Computed values

Cs2MoOBr5(100) slab (space group I4mm, #107), 3.7 Å thick by DFT-PBEsol => surface ionization energy 5.24 eV
LaCu2GeN (space group Cmcm, #63) by DFT-r2SCAN => width of hyperbolic range 0.00 eV, mean interband ε2 from 800 to 2500 nm 20
Cu2CdSnSe3S (space group Cm, #8), F_Se, 4b position, fractional coordinates 0.14, 0.25, 0.77 by r2SCAN with HSE06 band edges => transition level above valence band (+1/0) 0.73 eV, transition level below conduction band (+1/0) 0.01 eV
V12CuGe3 (space group Pmmm, #47), Cu_V^{0} (site 3 of 5), cell size N_atoms = 32 by DFT-HSE06 => density of states within about 0.4 eV of the Fermi level 0.810 states/eV per atom
BiCuIO6 (space group C2/c) by DFT-r2SCAN => hole mass (at 11° from a) 9.5 m_e, hole mass (along b) 18 m_e, hole mass (at 11° from the normal to the ab plane) 35 m_e
SnHfO3 (space group R3m, #160) by DFT-r2SCAN => lowest optical phonon at the zone centre (negative if imaginary) 133.2 cm⁻¹, mean lattice thermal conductivity at 300 K 6.500 W/(m K), lattice thermal conductivity across the c axis at 300 K 7.167 W/(m K), lattice thermal conductivity along the c axis at 300 K 5.165 W/(m K), mean lattice thermal conductivity at 300 K with a single isotope of each element 6.563 W/(m K)
Y2MoO6 (space group P2/c) by r2SCAN+U => volume 12.4 Å³/atom; vs experiment: Y2MoO6 (C2/c): volume 12.70 Å³/atom (diffraction)
C18H48Ge5 (space group R3, #146) by r2SCAN+rVV10 => energy above hull 69 meV/atom, cohesive energy 3.97 eV/atom, density 1.62 g/cm³
Zr6GeSi (space group P-6m2, #187) by PET-OMAD-S (machine-learned potential) => elastic constant C11 91.98 GPa, elastic constant C12 175.7 GPa, elastic constant C13 66.74 GPa, elastic constant C33 192.9 GPa, elastic constant C44 47.39 GPa
Al2SiSe (space group I-42d, #122) by DFT-r2SCAN => hole mass (in the ab plane) 0.52 m_e, hole mass (along c) 0.80 m_e
Mg5ZnO6 (space group C2/m, #12), Zn 2p3/2 core level by DFT-HSE06 => binding energy from the valence band top 1016.50 eV
CoAl3 (space group Pnma) by DFT-r2SCAN => interband ε2 (0.5 eV) 29, interband ε2 (0.75 eV) 26, interband ε2 (1 eV) 23, interband ε2 (1.25 eV) 26, interband ε2 (1.5 eV) 23, interband ε2 (2 eV) 18
ZrTiSi2 (space group Pmn21) by SevenNet-l3i5 (machine-learned potential) => lowest optical phonon at the zone centre (negative if imaginary) 141.6 cm⁻¹
In3GaAl2Sb5P (space group Cm), on the lattice of In3GaAl2As5P by DFT-HSE06 => computed smallest direct gap 1.496 eV, median energy of the optical transitions 4.524 eV
germanium disulfide (space group P4_2/nmc, #137), V_S, in the growth limit that most favours this defect by r2SCAN+rVV10 with HSE06 band edges => formation energy with Fermi level at valence band top (charge 0) 0.95 eV, formation energy with Fermi level at valence band top (charge -1) 2.52 eV, formation energy with Fermi level at valence band top (charge -2) 4.79 eV
Sc5CS5 (space group C2/m, #12) by DFT-r2SCAN => plasma frequency 2.86 eV, rms Fermi velocity 5.16 ×10⁵ m/s, resistivity times mean free path 32.0 ×10⁻¹⁶ Ω m², lowest plasma frequency 2.53 eV, highest plasma frequency 3.28 eV, resistivity times mean free path along best axis 25.3 ×10⁻¹⁶ Ω m²
V3Zn6Al2Ga (space group C2/m, #12) by DFT-r2SCAN => volume 13.7 Å³/atom
LaSeF (space group P63/mmc), F vacancy, in the growth that favours it most by r2SCAN with HSE06 band edges => formation energy with Fermi level in mid gap -0.92 eV
BaAl2Te4 (space group P4/nbm, #125) by DFT-HSE06 => computed least direct gap 2.26 eV, computed band gap with spin-orbit coupling 2.00 eV, computed least direct gap with spin-orbit coupling 2.00 eV
SrPt2Sn2 (space group P4/nmm, #129) by DFT-r2SCAN => mean Bader basin volume (Sr) 19.2 Å³, mean Bader basin volume (Pt) 27.2 Å³, mean Bader basin volume (Sn) 21.2 Å³
LaZnIn (space group P6_3mc, #186), Cd_In, 1-in-8 replacement by DFT-r2SCAN => substitution energy 0.81 eV
hexagonal FeGe (space group P6/mmm) by r2SCAN+D4 => volume 14.5 Å³/atom; vs experiment: FeGe (P213): volume 12.89 Å³/atom (diffraction)
MgFeSb (space group P4/nmm, #129) by DFT-r2SCAN => states at Fermi level with spin-orbit coupling 0.09 per eV per atom
V5Pd7(100) slab (space group C2/m, #12), 12.2 Å thick by DFT-PBEsol => density of states within about 0.2 eV of the Fermi level 1.180 states/eV per atom
Ti6TaCo5 (space group Immm) by DFT-r2SCAN => magnetisation 0.19 T, spin polarisation at Fermi level 29 %
MgZrRh (space group Pnma, #62) by DFT-r2SCAN => reflectance (450 nm) 52 %, reflectance (550 nm) 54 %, reflectance (633 nm) 54 %, reflectance (650 nm) 54 %
CdBe2Se3 (space group Fdd2, #43) by DFT-r2SCAN => static dielectric constant 9.0
CsRb2AlF6 (space group R-3m, #166) by r2SCAN shifted to the HSE06 gap => refractive index at long wavelengths 1.41, electronic permittivity 1.99, refractive index at 589 nm 1.42, birefringence at long wavelengths 0.002, birefringence at 589 nm 0.002, Abbe number 100
Y2Co2In (space group Immm) by DFT-r2SCAN => density 6.628 g/cm³, mean distance to the nearest neighbour 2.616 Å, lattice constant a 4.268 Å, lattice constant b 5.712 Å, lattice constant c 8.437 Å, mean distance from the Co site to its first shell of neighbours 2.200 Å
tantalum pentoxide (space group Cmmm, #65), +3.6% biaxial strain in (100), no Poisson relaxation by DFT-HSE06 => mean distance to the nearest neighbour 1.970 Å, shortest distance from O to its first shell of neighbours 1.932 Å, longest distance from O to its first shell of neighbours 2.300 Å
ScMo6S8 (space group R-3, #148) by DFT-r2SCAN => elastic constant (C11) 124 GPa, elastic constant (C12) 54.8 GPa, elastic constant (C13) 78.2 GPa, elastic constant (C33) 254 GPa, elastic constant (C44) 58.1 GPa, elastic constant (C14) 28.1 GPa
Ga2Ge2O7 (space group P2_1/c, #14) by DFT-r2SCAN => hole mass (at 37° from c) 1.3 m_e, hole mass (along b) 13 m_e, hole mass (at 37° from the normal to the bc plane) 15 m_e